With B3LYP, we obtain for SrLi6F8 [R-3] a calculated direct gap Eg,dir of 10.09 eV.

With HSE06, we obtain for a (100) slab of Cs2Tl3Cl5 [C2/m] (slab thickness = 20.0 Å) a calculated direct gap Eg,dir of 3.866 eV.

Calculations on Sc3SbIn2F14 [Imm2] with HSE06 yield a calculated direct gap Eg,dir of 5.116 eV.

Calculations on AsSeCl [C2/m] (at 1 GPa) with HSE06+D3(BJ) yield a calculated direct gap Eg,dir of 1.757 eV.

Calculations on In3Ga2P5 [R3m] with PBEsol yield a calculated direct gap Eg,dir of 0.570 eV.

With PBEsol, we obtain for SrCaW2O8 [I-4] a calculated direct gap Eg,dir of 4.147 eV.

With DD-r²SCANH, we obtain for magnesium germanium nitride (MgGeN2) [R-3m] a calculated direct gap Eg,dir of 4.930 eV. Experiment gives MgGeN2 (Pna21) a band gap of 4.28 eV (film, optical transmittance).

Calculations on Hg2Mg3SSe4 [R3m] (ε = +2.4% along [0001], all other strain components zero) with HSE06 yield a calculated direct gap Eg,dir of 0.990 eV, a strain-induced change in total energy of 3.991 meV per atom and a uniaxial stress (tension positive) of 1.982 GPa.

With HSE06, we obtain for a (110) film of Cd2ZnSe3 (film thickness ca. 8 Å, Miller–Bravais indices {21-30} in the underlying hexagonal lattice) a calculated direct gap Eg,dir of 2.664 eV.

With HSE06+D3(BJ), we obtain for alpha-BeCl2 [Ibam] a calculated direct gap Eg,dir of 8.073 eV.

With HSE06, we obtain for Ca3Ti2O7 [Imm2] a calculated direct gap Eg,dir of 4.353 eV. Experimentally, Ca3Ti2O7 (Cmc21) has a band gap of 3.94 eV (single crystal, 300 K, optical absorption).

With PBEsol, we obtain for barium hexafluoroplatinate (BaPtF6) [R-3m] a calculated direct gap Eg,dir of 2.595 eV.